With HSE06, we obtain for orthorhombic KCeCuTe₃ in No. 63 a theoretical band gap of 1.16 eV.

Calculations on rhombohedral Al₅B₂P₂Sb₅ in No. 160 with HSE06 yield a theoretical band gap of 0.00 eV.

Calculations on hexagonal Mn₃SbO₈ in No. 186 with HSE06 yield a theoretical band gap of 0.00 eV.

Calculations on orthorhombic Ca₃Ti₂O₇ in No. 36 (start: r²SCAN) with GW (G0W0 from r²SCAN) yield a theoretical band gap of 4.47 eV. When it is measured, the band gap is 3.94 eV (single crystal, 300 K, optical absorption).